We ran r2SCAN+rVV10 on GaBP2 in P3m1, #156 (at 1.5 GPa) and found that its volume is 15.5 Å³/atom.
When CdP2O6 in P-31m, #162 is calculated with LDA, the volume is 9.5 Å³/atom. Experimentally, CdP2O6 (C2/c) has a volume of 13.41 Å³/atom (296 K, diffraction).